r2SCAN+U and HSE06 predicts that GaCrSbO6 [P42nm] has a low-frequency dielectric constant of 20.5.
r2SCAN and r2SCAN+rVV10 gives Ba2YAlS5 [Cmc21] a low-frequency dielectric constant of 11.3.
DFT-PBEsol gives Ca3SeTe2 [P-3m1] a low-frequency dielectric constant of 12.5.
DFT-r2SCAN predicts that YNb3(PO4)6 [R3] has a low-frequency dielectric constant of 10.9.
DFT-r2SCAN predicts that In7GeIrO8 [F-43m] has a low-frequency dielectric constant of 16.5.
DFT-PBEsol gives Ag2MgSnCl6 [R3] a low-frequency dielectric constant of 14.7.
DFT-r2SCAN gives K2TeSOF4 [Cm] a low-frequency dielectric constant of 5.7.
DFT-r2SCAN gives CdP2 [I4122] a low-frequency dielectric constant of 13.5.
r2SCAN+rVV10 gives Sb2TeS2 [R3m] a low-frequency dielectric constant of 217.5.
r2SCAN and r2SCAN+rVV10 gives BaLa2S4 [Pnma] a low-frequency dielectric constant of 15.8.
DFT-PBEsol predicts that SrIn2I4 [C2/m] has a low-frequency dielectric constant of 13.8.
DFT-r2SCAN predicts that CsNbF6 [R-3] has a low-frequency dielectric constant of 5.9.
r2SCAN and r2SCAN+rVV10 gives ThNBr [P4/nmm] a low-frequency dielectric constant of 19.9.
r2SCAN and HSE06 predicts that RuSiP3O11 [R-3c] has a low-frequency dielectric constant of 5.4.
DFT-PBEsol predicts that BaSrAuP [F-43m] (remark: doubtful) has a low-frequency dielectric constant of 39.8.
DFT-PBEsol gives NaTl2GaF6 [P-3m1] a low-frequency dielectric constant of 16.3.
r2SCAN+D3(BJ) predicts that K2ZnGeO4 [I-4] has a low-frequency dielectric constant of 8.5.
DFT-r2SCAN predicts that Bi2Si3O9 [P63/m] has a low-frequency dielectric constant of 9.8.
r2SCAN+U and PBEsol+U gives Fe2CrTi3(PO4)6 [P1] a low-frequency dielectric constant of 10.2.
r2SCAN and r2SCAN+rVV10 gives CaSc2Te4 [P2/m] a low-frequency dielectric constant of 17.7.
r2SCANh predicts that Ca3Zn3Te2O12 [Ia-3d] has a low-frequency dielectric constant of 9.8.
DFT-r2SCAN predicts that SrGaInS4 [P4/nbm] has a low-frequency dielectric constant of 11.0.
DFT-HSE06 predicts that LuTaO4 [P2/c] has a low-frequency dielectric constant of 19.8. As measured, it has a static permittivity of 16.2 (M'-type fergusonite, P2/a, ceramic, 300 K, infrared reflectivity fit).
DFT-r2SCAN gives NaLuPo2 [R-3m] a low-frequency dielectric constant of 15.5.
DFT-r2SCAN gives Hf2ZrSeS5 [Cm] a low-frequency dielectric constant of 32.0.
PBEsol+U gives Sr2CuO2F2 [I4/mmm] a low-frequency dielectric constant of 12.2.
r2SCAN+U and HSE06 predicts that mozartite CaMnSiO4(OH) has a low-frequency dielectric constant of 9.8.
B3LYP gives Pb7MgZr8O24 [P1] a low-frequency dielectric constant of 60.7.
DFT-r2SCAN gives AgAuF6 [R-3] a low-frequency dielectric constant of 13.3.
DFT-r2SCAN predicts that Zn(HSO4)2 [P21/c] has a low-frequency dielectric constant of 5.9.
r2SCAN and r2SCAN+rVV10 predicts that Ba3AsN [C2/m] (remark: has imaginary modes) has a low-frequency dielectric constant of 38.3.
DFT-PBEsol gives BaAgAuF6 [C2] (remark: doubtful) a low-frequency dielectric constant of 12.7.